Computed values

formula  space group  case  functional  result  experiment
Gd4Si3S12  R3c  at 300 K  DFT-r2SCAN  lattice contribution to the thermal conductivity parallel to a 0.45 W m⁻¹ K⁻¹; lattice thermal conductivity along the b axis 0.45 W m⁻¹ K⁻¹; lattice thermal conductivity along [001] 0.90 W m⁻¹ K⁻¹  -
KH₂PO₄  Fdd2  for T = 300 K  DFT-r2SCAN  lattice contribution to the thermal conductivity parallel to a 2.0 W m⁻¹ K⁻¹; lattice thermal conductivity along [001] 1.4 W m⁻¹ K⁻¹  KH2PO4 (I-42d): thermal conductivity 1.3395 W/(m K) (in the basal plane, 319 K); KH2PO4 (I-42d): thermal conductivity 1.32 W/(m K) (along c, 295 K, 3-omega with freestanding sensor)
FeAl₂O₄  I4₁/amd  for T = 300 K  r2SCAN+U  lattice contribution to the thermal conductivity parallel to a 16 W m⁻¹ K⁻¹; lattice thermal conductivity along the b axis 16 W m⁻¹ K⁻¹; lattice thermal conductivity along [001] 14 W m⁻¹ K⁻¹  -
BaZn(SO₄)₂  P3̄  for T = 300 K  DFT-r2SCAN  lattice thermal conductivity κ_L 1.7 W m⁻¹ K⁻¹; lattice thermal conductivity κ_l in the absence of isotopic disorder 1.7 W m⁻¹ K⁻¹; lattice thermal conductivity at a grain size of 100 nm 1.5 W m⁻¹ K⁻¹; lattice thermal diffusivity (D_lat) 0.83 mm²/s; heat capacity at constant volume (C_v) 2.08 MJ/(m³ K); mode-heat-capacity-weighted average anharmonic linewidth as a percentage of frequency 3.8  -
Ca₂LuRuO₆  P2₁/c  for T = 300 K  DFT-r2SCAN  lattice contribution to the thermal conductivity parallel to a 3.9 W m⁻¹ K⁻¹; lattice thermal conductivity along the b axis 3.9 W m⁻¹ K⁻¹; lattice thermal conductivity along [001] 3.9 W m⁻¹ K⁻¹  -
Ca₂BiAlO₆  P2₁/c  for T = 300 K  DFT-r2SCAN  lattice thermal conductivity κ_L 4.6 W m⁻¹ K⁻¹; lattice thermal conductivity κ_l in the absence of isotopic disorder 4.6 W m⁻¹ K⁻¹; lattice thermal conductivity at a grain size of 100 nm 3.3 W m⁻¹ K⁻¹; lattice thermal diffusivity (D_lat) 1.6 mm²/s; heat capacity at constant volume (C_v) 2.77 MJ/(m³ K); mode-heat-capacity-weighted average anharmonic linewidth as a percentage of frequency 2.2  -
GeV₂O₆  P1̄  for T = 300 K  r2SCAN+U  lattice thermal conductivity κ_L 14 W m⁻¹ K⁻¹; lattice thermal conductivity κ_l in the absence of isotopic disorder 14 W m⁻¹ K⁻¹; lattice thermal conductivity at a grain size of 100 nm 9.0 W m⁻¹ K⁻¹; lattice thermal diffusivity (D_lat) 4.9 mm²/s; heat capacity at constant volume (C_v) 2.86 MJ/(m³ K); mode-heat-capacity-weighted average anharmonic linewidth as a percentage of frequency 1.9  -
Sb2S3  P21/c  at 300 K  r2SCAN+rVV10  lattice thermal conductivity κ_L 1.8 W m⁻¹ K⁻¹; lattice thermal conductivity κ_l in the absence of isotopic disorder 1.9 W m⁻¹ K⁻¹; lattice thermal conductivity at a grain size of 100 nm 1.4 W m⁻¹ K⁻¹; lattice thermal diffusivity (D_lat) 1.3 mm²/s; heat capacity at constant volume (C_v) 1.47 MJ/(m³ K); mode-heat-capacity-weighted average anharmonic linewidth as a percentage of frequency 1.8  Sb2S3 (Pnma): thermal conductivity 1.3 W/(m K) (300 K)